Computed values

According to HSE06, CsTlAsH (space group #156) has a calculated band gap of 1.2 eV.
At the r2SCAN level, BaNiC2 (space group Amm2) shows a maximum thickness-shear electromechanical coupling coefficient k² of 1.1 %, a largest thin-film piezoelectric coefficient e_31,f of 0.79 C/m² and a largest energy harvesting figure of merit e_31,f²/ε of 3.6 GPa.
According to PET-OMat-S+D3(BJ) (machine-learned potential), ordered Sn₀.₂Si₀.₈C (space group #160) has a lowest optical phonon frequency at Γ (imaginary shown as negative) of 105.7 cm⁻¹, a lattice thermal conductivity (κ_xx + κ_yy + κ_zz)/3 at room temperature of 132.4 W/(m·K), an in-plane (⊥ c) lattice thermal conductivity at room temperature of 173.8 W/(m·K), a lattice thermal conductivity κ_L along c at room temperature of 49.57 W/(m·K) and a Tr(κ_L)/3 at room temperature with zero isotopic mass variance of 164.5 W/(m·K).
At the HSE06 level, the (112̄0) face of SrCaNCl (space group #160) (7.5 Å film) shows an average nearest-neighbor distance ⟨d_NN⟩ of 2.440 Å, a film thickness measured between the outermost atomic centers of 5.991 Å and a shortest interatomic distance of 2.238 Å.
According to HSE06, Y6RhO12 (space group R-3) has a calculated E_g^dir of 1.44 eV.
According to HSE06, ordered In₀.₅Al₀.₅Pb (space group #123) (remark: doubtful: it relaxed to a cell whose proportions differ from the given one's by over 8%) has a lowest optical phonon frequency at Γ (imaginary shown as negative) of 31.02 cm⁻¹.
At the r2SCAN + spin-orbit coupling level, InCr₂Se₄ (space group #227) shows a Cr orbital moment for magnetization along the a axis of -0.009 Bohr magnetons and a Se orbital moment for magnetization along the a axis of 0.003 Bohr magnetons.
At the SevenNet-l3i5+D3(BJ) (machine-learned potential) level, In₄GaP₂Sb₃ (space group #160) (+2% biaxial strain in the (0001) plane) shows an elastic strain energy of 5.874 meV per atom and a mean in-plane stress σ_∥ (positive = tensile) of 1.542 GPa.
At the r2SCAN+rVV10 level, 1L-ZrSSe/1L-WSTe (remark: unreliable, as it has next to no gap) shows a binding energy per unit area of 16.9 meV/Å², a van der Waals gap of 3.66 Å and an interfacial dipole of 0.688 eV.
According to r2SCAN with HSE06 band edges, In(Sn) in In₂SnO₅ (space group #63) has a (2+/+) level relative to the valence band maximum of 0.48 eV, a (2+/+) level's depth below the conduction band minimum of 2.44 eV, a (0/-) level relative to the valence band maximum of 1.27 eV and a (0/-) level's depth below the conduction band minimum of 1.65 eV.
At the r2SCAN+rVV10 and r2SCAN level, GaAlS3 (space group Cmc21) shows a wavenumber of the most intense infrared band of 345 cm⁻¹, an I_IR of the strongest band of 858 km/mol, a total integrated IR intensity of 2325 km/mol and a highest polar longitudinal optical phonon frequency of 468 cm⁻¹.
At the r2SCAN+U level, MgCoSiO4 (space group Pnma) (at 300 K) shows a size of cubic forces relative to harmonic forces in per cent for classical thermal motion of 14, a 4ph percentage of the scattering rate of heat-carrying modes of 6 and a percentage contribution of tunneling to thermal conductivity of 7.
According to SG4, KTe (space group #55) (on the lattice of RbTe) has a lowest optical phonon frequency at Γ (imaginary shown as negative) of 16.84 cm⁻¹.
At the r2SCAN level, Hf₂InN (space group #194) shows a calculated density of 12.07 g/cc, a signed distance to the hull of all other phases (positive above) of -30 meV per atom and a total density of states (TDOS) at E_F of 0.36 per eV per atom.
According to evGW0 from r2SCAN, Zn₃BeSe₄ (space group #215) has a lowest direct quasiparticle bandgap at the evGW₀ level of 3.55 eV.
According to r2SCAN+rVV10, C8H12ClN3O (space group P-1) has a shear modulus of 6.1 GPa, a Young's modulus E of 16.3 GPa, a ν of 0.34, a calculated density of 1.48 g/cc, a bulk modulus of 14.2 GPa and a universal anisotropy factor A_U of 3.2.
According to r2SCAN, Ca₂Lu₂Sn₂O (space group #139) has a real part ε_1 of the complex permittivity for 633 nm light of 9.4 and an imaginary part of the dielectric function at 633 nm of 10.
At the SevenNet-0 (machine-learned potential) level, TaIrCu (space group Imm2) shows a G_Hill of 39.86 GPa, a polycrystalline Young's modulus (Hill) of 112.5 GPa, a Voigt-Reuss-Hill Poisson ratio ν_VRH of 0.411, a polycrystalline longitudinal sound velocity of 4.022 km s⁻¹, a v_t (polycrystal) of 1.562 km s⁻¹ and a Debye temperature derived from elastic moduli of 214.8 K.
According to r2SCAN, LaMg2MnH8 (space group P-3m1) has an energy separation between the two highest valence bands of 0.05 eV.
According to PBEsol, Cr4Ga (space group I4/m) has an atomic volume of 12 Å3/atom.
According to r2SCAN+rVV10, BaTm₂Te₄ (space group #62) (remark: 4f levels left out) has an energy above hull (E_hull) of 0.0 meV per atom, a calculated density of 6.83 g/cc and a spin-orbit-corrected formation energy per atom of -1.798 eV/atom.
According to r2SCAN+rVV10, PtSe₂ monolayer contacted by Re (0001) has an unrelaxed separation energy per unit area of 1.766 J/m², an equilibrium interlayer distance d_eq of 2.372 Å and a work function Φ of the contact of 4.988 eV.
At the r2SCAN with hybrid band edges level, amorphous AlYO3 on 4H-SiC (remark: a learned potential made the glass; this method failed a lab check: barrier for electrons) shows a CBM of the insulator relative to the semiconductor of 0.701 eV.
According to SevenNet-0 (machine-learned potential), CdBe₃S₄ (space group #160) (at 0.5 GPa) has a lowest optical phonon frequency at Γ (imaginary shown as negative) of 55.10 cm⁻¹.
According to HSE06+D3, AgNCO (space group #11) (remark: without LO-TO splitting) has an ω_max(Γ) of 2305 cm⁻¹. Experiment gives it a highest zone-centre phonon of 2152 cm⁻¹ (powder, FT-IR absorption).
According to r2SCAN + spin-orbit coupling, FrAu₃S₂ (space group #164) has a spin-splitting energy ΔE (VB) of 0.00 meV, a coefficient α of the SOC-induced valence-band spin splitting of 0.00 eV Å, a SOC-induced conduction-band spin splitting of 0.00 meV and a spin-splitting coefficient α for conduction electrons of 0.00 eV Å.
According to r2SCAN+U, the (112̄0) face of MnIn₂SnO₆ (space group #146) (top layer O, then 2 O, from the bulk band edges) has an E_vac − E_CBM of 5.2 eV.
According to r2SCAN+rVV10, the (001) face of MgCdZn₂Se₄ (space group #121) (top layer half a plane of Zn, then 2 Se, from the bulk band edges) has an E_vac − E_CBM of 4.0 eV.
At the r2SCAN level, RuIr₃Ga₄ (space group #139) shows a partial DOS of Ru 4d states at E_F per eV and Ru atom of 0.26, a partial DOS of Ir 5d states at E_F per eV and Ir atom of 0.20, a partial DOS of Ga 4s states at E_F per eV and Ga atom of 0.037 and a partial DOS of Ga 4p states at E_F per eV and Ga atom of 0.064.
At the r2SCAN+rVV10 level, Imm2 Cu2SnTe3(010) on I41/amd ZrSiO4(100) shows a shortest film–substrate distance of 1.97 Å and an interfacial dipole of -0.20 eV.
According to HSE06, the (101̄0) face of β-WSi₂ (top layer 2 Si, then Si, from the bulk band edges) has an E_vac − E_CBM of 4.1 eV.
According to r2SCAN, Ag₅Br₂F₃ (space group #12) has a band gap E_g neglecting spin-orbit coupling (r2SCAN) of 0.55 eV.